trigonal InGaTeO₆ in P3̄1c, positive charge carriers (holes) / r2SCAN + spin-orbit coupling (remark: The holes are so heavy that they may hop rather than move in bands, which the calculation assumes) / S (600 K, doping 1e+18 cm⁻³): 894 uV/K / S (600 K, doping 1e+19 cm⁻³): 696 uV/K / S (600 K, doping 1e+20 cm⁻³): 498 uV/K / S (600 K, doping 1e+21 cm⁻³): 300 uV/K
triclinic La₂SiO₄(CN₂) in P1̄, positive charge carriers (holes) / HSE06 + spin-orbit coupling / S (900 K, doping 1e+18 cm⁻³): 741 uV/K / S (900 K, doping 1e+19 cm⁻³): 543 uV/K / S (900 K, doping 1e+20 cm⁻³): 345 uV/K / S (900 K, doping 1e+21 cm⁻³): 155 uV/K
monoclinic SrLaY₂Se₄ in P2/m / r2SCAN+rVV10 / elastic constant C46: 26.9 GPa
monoclinic Zn₃Ta₂O₈ (110) in C2/c, top layer 2 O, then Zn / r²SCAN / position of filled surface states above the valence band edge: 0.15 eV / isotropic surface stress f (tensile positive): -0.2 N/m
monoclinic CsRaSiO₃(OH) in P2₁ / r²SCAN / ⟨V_Bader⟩(Cs): 32.4 Å3 / ⟨V_Bader⟩(Ra): 29.9 Å3 / ⟨V_Bader⟩(H): 1.7 Å3 / ⟨V_Bader⟩(Si): 3.0 Å3 / ⟨V_Bader⟩(O): 17.8 Å3
tetragonal CmSbSe in P4/nmm / r2SCAN+rVV10 / N(EF): 0.015 per eV per atom
amorphous Hf33Al29La25Zr13 oxide / r²SCAN (remark: a learned potential made the glass) / total dielectric constant (electronic + ionic): 16.995
HgMgTe (Hg fraction 0.5)–InSb heterointerface (substrate: InSb(110)) / HSE06 + spin-orbit coupling (remark: this method failed a lab check: barrier for electrons) / conduction band offset of InSb with respect to Hg₀.₅Mg₀.₅Te: -0.355 eV
cubic ordered In₀.₈₇₅Ga₀.₁₂₅P in F4̄3m / r2SCAN and r2SCAN+rVV10 (remark: signs depend on the cell's orientation) / Pockels coefficient r41: 2.16 pm/V
monoclinic V₂O₅ in P2₁/m / r2SCAN+U+rVV10 / bulk modulus K: 53 GPa [lab value: V2O5 (Pmmn): bulk modulus 50 GPa]
trigonal CoTa₂O₆ in P321 / r2SCAN+U / Weiss temperature θW: -3.9 K
monoclinic BaGa₄Se₇ in Pc, r2SCAN+rVV10 optimized structure / HSE / theoretical bandgap: 2.59 eV [lab value: band gap 2.64 eV]
D023 ZrAl₃ in I4/mmm / PBE0 / length of lattice vector a: 3.997 angstrom / c-axis length: 17.236 angstrom [lab value: a = 4.01, c = 17.3 Å (D0_23)]
monoclinic C₈N₄S₃ in P2₁/c / r2SCAN+rVV10 / V/N: 15.4 Å³/atom [lab value: volume 15.92 Å³/atom (150 K, diffraction)]
orthorhombic InAu₂Bi in Amm2 / WC / D(E) averaged from about 0.4 eV below to about 0.4 eV above EF: 0.392 states/eV per atom
rhombohedral La₂NiSi in R3m / r²SCAN / worst-axis resistivity scaling figure of merit ρ0 × λ: 252 ×10⁻¹⁶ Ω m² / degree of spin polarization of the current: 2 %
YAgSeS in P21 / HSE06 + spin-orbit coupling / S (undoped, τ ∝ 1/DOS, 900 K): -129 uV/K
cubic V in Im3̄m / DFT-LDA / D(E) averaged from about 0.4 eV below to about 0.4 eV above EF: 1.582 states/eV per atom / Voigt–Reuss–Hill shear modulus: 27.24 GPa / isotropic Young's modulus in the Voigt–Reuss–Hill (VRH) scheme: 78.34 GPa / elastic stiffness c11: 312.0 GPa / elastic stiffness c12: 158.6 GPa / elastic stiffness c44: 11.23 GPa [lab value: shear modulus 47.1 GPa, Young's modulus 127.6 GPa (A2), C11 228 GPa (single crystal, 298 K, adiabatic), C12 119 GPa (single crystal, 300 K), C44 42.6 GPa (bcc, 298 K)]
CuIn2PS2 in I-4m2 / HSE / theoretical bandgap: 0.99 eV
cubic Bi₅Se₈ in F4̄3m / r2SCAN+rVV10 / modulus of rigidity (G): 4.4 GPa / E: 12.6 GPa / Poisson ratio (ν): 0.43 / mass per unit volume: 6.49 g/cm^3 / hydrostatic bulk modulus: 31.2 GPa / universal anisotropy factor AU: 0.09
hexagonal BaGeTeO₆ in P6̄c2, barium monovacancy / r2SCAN with HSE06 band edges / ZPL energy for electron capture by the -1 charge state: 3.08 eV / relaxation energy for electron capture in charge state -1: 1.71 eV / average phonon energy for electron capture in charge state -1: 64 meV / lower limit of the Huang-Rhys parameter for electron capture at q = -1: 26.7 / classical electron capture barrier ΔEb (initial charge -1): 0.28 eV / photoluminescence peak energy for radiative recombination of a conduction-band electron with the defect in charge state -1: 1.38 eV
CrO3 in Ama2, Cl on O's site, site 4b at 0.25 0.28 0.13 / r2SCAN+rVV10 with HSE06 band edges / ZPL energy for hole capture by the 0 charge state: 1.72 eV / Franck-Condon shift dFC for capture of a hole by a center of charge 0: 0.81 eV / average phonon energy ⟨ħω⟩ for hole trapping at a defect of charge 0: 55 meV / classical NMP hole-capture barrier (initial charge state 0): 0.25 eV / Eem (radiative h⁺ capture, initial charge 0): 0.91 eV / emission FWHM at 300 K for hole capture in charge state 0: 0.56 eV
rhombohedral BaBiAsB₂O₇ in R3 / r²SCAN / mass per unit volume: 5.669 g/cm^3 / average nearest-neighbor distance ⟨dNN⟩: 1.644 angstrom / length of lattice vector a: 5.015 angstrom / c-axis length: 22.39 angstrom / average distance between As and its 3 nearest neighbours: 1.780 angstrom / average distance between Bi and its 3 nearest neighbours: 2.068 angstrom
monoclinic Sn₂WO₅ in P2₁/c / r2SCAN+rVV10 shifted to the HSE06 gap / lowest photon energy with direct absorption coefficient α_dir ≥ 1 μm⁻¹: 2.95 eV / theoretical absorption onset energy minus bandgap: 0.09 eV / lowest photon energy with direct absorption coefficient α_dir ≥ 10 μm⁻¹: 3.25 eV / α_direct at λ = 589 nm: 0.00 per μm / theoretical maximum power conversion efficiency of a 0.5 μm thick solar cell from direct absorption: 5.1 %